Values from experiment

According to lab measurements, Mn2O3 (Ia-3, 80 atoms per cell, diffraction) has a unit cell volume of 835.9 Å³. In the laboratory, C8H9N2O2 (P-1, 42 atoms per cell, 120 K, diffraction) shows a unit cell volume of 393.3 Å³. According to lab measurements, Pr2Re3B6 (C2/c, Z = 4, diffraction) has a unit cell volume of 545 Å³. In the laboratory, Zr (α, hcp, P63/mmc, 2 atoms per cell, 298 K) shows a unit cell volume of 46.59 Å³. In the laboratory, WBe2 (MgZn2 type, P63/mmc, Z = 4) shows a unit cell volume of 124 Å³. In the laboratory, U2Ta6O19 (P63/mcm, Z = 2, diffraction) shows a unit cell volume of 675.3 Å³. According to lab measurements, CoNb3S6 (ordered 2s-NbS2 superstructure, P6322, 20 atoms per cell, X-ray powder diffraction) has a unit cell volume of 342.5 Å³. According to lab measurements, Y(MnSn)6 (P6/mmm, 13 atoms per cell, X-ray diffraction) has a unit cell volume of 239.3 Å³. According to lab measurements, TiAu (orthorhombic Pmma, Pmma, Z = 2, 5 K, neutron powder diffraction) has a unit cell volume of 65.97 Å³. In the laboratory, LiZn (B32 (NaTl type), Fd-3m, 16 atoms per cell) shows a unit cell volume of 239.4 Å³. In the laboratory, NaC5O2N7H10 (P-1, Z = 2, 178 K, diffraction) shows a unit cell volume of 478.9 Å³. In the laboratory, BaFe12O19 (M-type hexaferrite, P63/mmc, 64 atoms per cell, ceramic, XRD Rietveld refinement) shows a unit cell volume of 697.3 Å³.